Calculated properties

zinc gallate spinel; r2SCAN; high-frequency dielectric constant ε_∞ (r2SCAN) 3.85; vs expt.: electronic permittivity 3.78 (single crystal, infrared ellipsometry)
ordered Ge0.75Si0.25O2 (space group Immm, No. 71); r2SCAN; high-frequency dielectric constant ε_∞ (r2SCAN) 3.80
Rb2GeF6 (rubidium hexafluorogermanate) (space group P63mc, No. 186); r2SCAN; high-frequency dielectric constant ε_∞ (r2SCAN) 2.02
defect chalcopyrite zinc gallium selenide; r2SCAN; high-frequency dielectric constant ε_∞ (r2SCAN) 6.74
α-germanium selenide; r2SCAN; high-frequency dielectric constant ε_∞ (r2SCAN) 12.68
Ca5CdO6 (space group C2/m); r2SCAN; high-frequency dielectric constant ε_∞ (r2SCAN) 3.76
LiAsSeS (space group Cc, No. 9); r2SCAN; high-frequency dielectric constant ε_∞ (r2SCAN) 7.73
MgZnPtO4 (space group Imma); r2SCAN; high-frequency dielectric constant ε_∞ (r2SCAN) 4.88